Calculations on vanadium ruthenium phosphide (VRuP) [Pnma, orthorhombic] with r2SCAN yield a highest magnetic moment on any atom of 1.60 μ_B, a μ_0M_s of 0.00 T, a magnitude of the spin polarisation P at the Fermi energy of 0.00 % and a ferromagnetic stabilization energy relative to the lowest competing magnetic order of -80 meV per magnetic atom.
With r2SCAN+U, we obtain for MgMn2(PO4)2 [P21/c] a highest magnetic moment on any atom of 4.21 μ_B, a μ_0M_s of 0.00 T and a ferromagnetic stabilization energy relative to the lowest competing magnetic order of -13 meV per magnetic atom.
With r2SCAN, we obtain for the Gd-Pd-Al compound GdPd2Al3 [P6/mmm, hexagonal] (remark: the magnetic order is undecided) a highest magnetic moment on any atom of 7.11 μ_B, a μ_0M_s of 0.00 T, a magnitude of the spin polarisation P at the Fermi energy of 0.00 % and a ferromagnetic stabilization energy relative to the lowest competing magnetic order of -4 meV per magnetic atom.
With r2SCAN+rVV10, we obtain for the Mn-Co-Ga compound MnCo5Ga2 [I4/mmm, tetragonal] a highest magnetic moment on any atom of 3.23 μ_B, a μ_0M_s of 1.32 T, a magnitude of the spin polarisation P at the Fermi energy of 43 % and a ferromagnetic stabilization energy relative to the lowest competing magnetic order of 6 meV per magnetic atom.
With r2SCAN, we obtain for copper ruthenium oxide (Cu2RuO6) [P-1, triclinic] a highest magnetic moment on any atom of 0.99 μ_B, a μ_0M_s of 0.00 T and a magnitude of the spin polarisation P at the Fermi energy of 0.00 %.
Calculations on Zr12Sn2TcSiO32 [Fmm2, orthorhombic] with PBE0 (remark: the magnetic order is undecided) yield a highest magnetic moment on any atom of 1.74 μ_B and a μ_0M_s of 0.07 T.
Calculations on Cu3InO6 [C2/m] with r2SCAN (remark: the magnetic order is undecided) yield a highest magnetic moment on any atom of 0.60 μ_B, a μ_0M_s of 0.13 T, a magnitude of the spin polarisation P at the Fermi energy of 14 % and a ferromagnetic stabilization energy relative to the lowest competing magnetic order of -11 meV per magnetic atom.
With PBEsol, we obtain for Y2CoN2 [I4/mmm] a highest magnetic moment on any atom of 1.10 μ_B, a μ_0M_s of 0.19 T, a magnitude of the spin polarisation P at the Fermi energy of 82 % and a ferromagnetic stabilization energy relative to the lowest competing magnetic order of 32 meV per magnetic atom.
With r2SCAN+U+rVV10, we obtain for LaCu2MnFeTc3O12 [P1, triclinic] (remark: the magnetic order is undecided) a highest magnetic moment on any atom of 4.11 μ_B, a μ_0M_s of 0.00 T and a ferromagnetic stabilization energy relative to the lowest competing magnetic order of -164 meV per magnetic atom.
With r2SCAN, we obtain for Sr2Nb2O5 [Ibam] (remark: the magnetic order is undecided) a highest magnetic moment on any atom of 0.31 μ_B, a μ_0M_s of 0.03 T, a magnitude of the spin polarisation P at the Fermi energy of 46 % and a ferromagnetic stabilization energy relative to the lowest competing magnetic order of -1 meV per magnetic atom.
With r2SCAN, we obtain for the Fe-Pd compound Fe2Pd5 [I4/mmm, tetragonal] (remark: the magnetic order is undecided) a highest magnetic moment on any atom of 3.35 μ_B, a μ_0M_s of 0.93 T, a magnitude of the spin polarisation P at the Fermi energy of 54 % and a ferromagnetic stabilization energy relative to the lowest competing magnetic order of 0.0 meV per magnetic atom.
Calculations on the Mn-Sn compound MnSn2 [I4/mcm, tetragonal] with r2SCAN yield a highest magnetic moment on any atom of 3.58 μ_B, a μ_0M_s of 0.00 T, a magnitude of the spin polarisation P at the Fermi energy of 0.00 % and a ferromagnetic stabilization energy relative to the lowest competing magnetic order of -78 meV per magnetic atom. In the lab, MnSn2 (I4/mcm) shows an ordered moment of 2.33 μB (for Mn, neutron diffraction).
With r2SCAN, we obtain for terbium chromium bismuth telluride (Tb6CrBiTe) [P-6, hexagonal] (remark: 4f moments left out) a highest magnetic moment on any atom of 3.51 μ_B, a μ_0M_s of 0.05 T, a magnitude of the spin polarisation P at the Fermi energy of 1 % and a ferromagnetic stabilization energy relative to the lowest competing magnetic order of 94.9 meV per magnetic atom.
With r2SCAN+rVV10, we obtain for U2SbTe [R-3m, rhombohedral] a highest magnetic moment on any atom of 2.63 μ_B, a μ_0M_s of 0.56 T, a magnitude of the spin polarisation P at the Fermi energy of 36 % and a ferromagnetic stabilization energy relative to the lowest competing magnetic order of 26 meV per magnetic atom.
With r2SCAN+U, we obtain for bixbyite-type Ti2O3 a highest magnetic moment on any atom of 0.73 μ_B, a μ_0M_s of 0.42 T and a ferromagnetic stabilization energy relative to the lowest competing magnetic order of 4 meV per magnetic atom.
With r2SCAN, we obtain for yttrium cobalt vanadium nitride (Y2CoVN4) [P21/c, monoclinic] a highest magnetic moment on any atom of 1.86 μ_B, a μ_0M_s of 0.24 T, a magnitude of the spin polarisation P at the Fermi energy of 66 % and a ferromagnetic stabilization energy relative to the lowest competing magnetic order of 25 meV per magnetic atom.